Within DFT (r2SCAN), the Ta-Ni-Al compound TaNi<sub>6</sub>Al in P-6m2, #187 is found to have a volume of 11 Å³/atom.
Na2UF6 in P-3 was studied in PET-OMat, harmonic (on a structure that the potential relaxed and DFT didn't), where its lowest optical phonon at Γ (negative if imaginary) by a learned potential equals 59 cm⁻¹, its highest phonon at Γ without the LO shift by a learned potential equals 461 cm⁻¹, its lowest phonon among the waves that double the cell (negative if imaginary) by a learned potential equals 27 cm⁻¹, its most imaginary phonon (negative, or 0 if there is none) by a learned potential equals 0 cm⁻¹, its top of the phonon spectrum by a learned potential equals 471 cm⁻¹ and its mean phonon frequency by a learned potential equals 212 cm⁻¹.
B2 AlRu in Pm-3m was studied in DFT-PBEsol, where its density equals 8.070 g/cm³, its mean distance to the nearest neighbour equals 2.577 Å, its lattice constant a equals 2.976 Å and its mean distance from the Al site to its 8 nearest neighbours equals 2.577 Å. When it is measured, the density is 7.87 g/cm³ (CsCl type (B2), theoretical density) and a = 2.992 Å (diffraction).
the iron osmium oxide FeOsO<sub>4</sub> in P2<sub>1</sub>/c, #14 (start: r²SCAN) was studied in spin-polarised G₀W₀@r2SCAN, where its margin from the conduction edge up to the lowest empty d level by G0W0 from r2SCAN equals 0.00 eV.
the potassium copper sulfide KCu<sub>2</sub>S<sub>2</sub> in Pnnm, #58 was studied in r2SCAN, from the optical spectrum, where its plasma energy of the free electrons equals 3.05 eV.
the Mg-Rh-Sn compound MgRh<sub>2</sub>Sn in Fm-3m, #225 was studied in DFT (r2SCAN), where its volume equals 16 Å³/atom.
Within r2SCAN+U, CrTiO3 in C2 is found to have a computed least direct gap of 1.13 eV.
the Na-Mg-Tl-Ga compound NaMg<sub>4</sub>TlGa<sub>2</sub> in I4/mcm, #140 was studied in DFT (r2SCAN), where its magnetic moment equals 0.0 μB/atom.